First-principles data

Fe2Ni2Cu (space group C2/m) / r2SCAN with spin–orbit coupling / magneto-crystalline anisotropy energy density K_MCA: 1.04 MJ/m³ / magnetic anisotropy energy (MAE): 0.092 meV per magnetic atom / anisotropy field B_a: 1.8 T / magnetic hardness parameter: 0.78 / theoretical limit of the magnetic energy product (BH)_max: 432 kJ/m³ / magnetization due to electron spin: 1.47 T
RbCd(SCN)3 (space group P2_1/c) / DFT (r2SCAN) / effective hole mass parallel to b: 4.6 m_e / m*_h (3° off [10−1]): 6.1 m_e / m_h at 22° to the (100) plane normal: 7.9 m_e
Sr3Au (space group Pnma) / DFT (r2SCAN) / crystallographic density D_x: 4.60 g/cm³
SrIn4(0 0 1) slab (space group C2/m), Sr termination above In / DFT (r2SCAN) / vacuum work function: 2.9 eV
LiPbYCl6 (space group P-31c) / r2SCAN+rVV10 / convex hull distance ΔE_hull: 24 meV/atom / cohesion energy: 4.02 eV per atom / crystallographic density D_x: 3.60 g/cm³ / formation energy E_f calculated with spin–orbit coupling (SOC): -2.102 eV per atom
Er2CdS4 spinel / DFT-LDA / formation energy from the elements: -1.7 eV per atom
HoCoB5O10 (space group P2_1/c) / r2SCAN+U / B/G: 2.55 / longitudinal wave velocity: 7.21 km/s / transverse sound velocity: 3.66 km/s / mean sound velocity v_m: 4.10 km/s / Debye temperature T_D: 591 K / κ_ph,min: 1.9 W m⁻¹ K⁻¹
TiTa3O6 (space group R-3), at 600 K / r2SCAN+U / κ_L,a: 4.6 W m⁻¹ K⁻¹ / lattice thermal conductivity κ_l in the b direction: 4.6 W m⁻¹ K⁻¹ / phonon thermal conductivity parallel to c: 5.6 W m⁻¹ K⁻¹
cubic perovskite cesium calcium hydride / DFT (r2SCAN) / square root of the per-axis mean-square displacement (MSD) of Cs at 0 K: 0.047 angstrom / square root of the per-axis mean-square displacement (MSD) of Ca at 0 K: 0.054 angstrom / square root of the per-axis mean-square displacement (MSD) of H at 0 K: 0.163 angstrom
W2Ti2S7Se (space group P3m1), +3% biaxial strain in the (0001) plane / r2SCAN+D3(BJ) / calculated band gap: 0.0 eV
tetragonal SrTiO3 (space group I4/mcm) / DFT (r2SCAN) / formation energy from the elements: -3.5 eV per atom; vs experiment: SrTiO3 (Pm-3m): formation enthalpy = -398.9 kcal/mol
CsSbO3 (space group R-3) / r2SCAN+rVV10 / cell volume per atom: 19 Å^3/atom
La3Al2Si4 (space group C2/m) / DFT (r2SCAN) / lightness (L*): 76 / CIE 1976 a* coordinate: 4 / CIE b*: 11 / chroma C*: 12
Ta2Si (ditantalum silicide) (space group I4/mcm), pH: 7 / a Pourbaix diagram (r2SCAN, with tabulated energies of ions and oxides) / energy above the Pourbaix hull at pH = 7 and E = 1.23 V: 8.99 eV per atom / mole fraction of constituent elements other than O and H leached or evolved as gas at 1.23 V, pH 7: 33 % / volume ratio of oxygen-containing solid products to the parent phase at pH 7 and 1.23 V: 1.7
LaMg15Hf15VB64 (space group P6/mmm) / DFT (r2SCAN) / crystallographic density D_x: 6.82 g/cm³ / energy above the convex hull of competing phases: 79 meV/atom / cohesion energy: 6.05 eV per atom / DOS at E_F: 0.14 per eV per atom
La11Pd4Ge6 (space group C2/m) / DFT (r2SCAN) / d_NN(Pd–Ge): 2.63 angstrom / d_NN(La–Pd): 2.93 angstrom / d_NN(La–Ge): 3.12 angstrom
Bi7IrBr12 (space group R-3m) / r2SCAN+rVV10 / calculated smallest direct band-gap energy E_g,dir: 1.53 eV / bandgap calculated with spin–orbit coupling (SOC): 0.84 eV
HfZrTiPd4As4 (space group Pm), free holes / HSE06 with spin–orbit coupling / largest ratio of power factor to scattering time at 300 K: 3.1 ×10¹⁰ W/(m K² s) / largest ratio of power factor to scattering time at 600 K: 5.9 ×10¹⁰ W/(m K² s) / largest ratio of power factor to scattering time at 900 K: 8.7 ×10¹⁰ W/(m K² s)
CaMg6In4 (space group P-6m2) / DFT (r2SCAN) / shear modulus: 15.5 GPa / elastic modulus (E): 41.5 GPa / Poisson coefficient: 0.34 / crystallographic density D_x: 3.91 g/cm³ / bulk modulus (K): 41.9 GPa / A^U: 1.2
La3InO6 (space group Cmc2_1), H_i, in the growth that favours it most / r2SCAN with HSE06 band edges / formation energy ΔE_f with the Fermi level at the center of the bandgap: 0.22 eV
LaMgPd (space group P-62m) / DFT (r2SCAN) / average linear thermal expansivity at T = 300 K: 15.0 10⁻⁶/K / mean coefficient of linear thermal expansion from 300 to 1000 K: 15.5 10⁻⁶/K / fully quasi-harmonic thermal expansion coefficient at 300 K: 16.2 10⁻⁶/K / electronic thermal expansion coefficient α_el: 0.2 10⁻⁶/K / Grüneisen parameter γ at 300 K: 1.63 / (∂P/∂T)_V at 300 K: 2.8 MPa/K
Ca2Ag2F7 (space group C2/m) / r2SCAN shifted to the HSE06 gap / E_onset (direct absorption, α = 10/μm): 1.46 eV
RuPdP (space group F-43m) / DFT (PBEsol) / elastic Debye temperature θ_D: 435.6 K
PbGe4SiN8 (space group I-4) / DFT (PBEsol) (remark: doubtful) / static k value: 16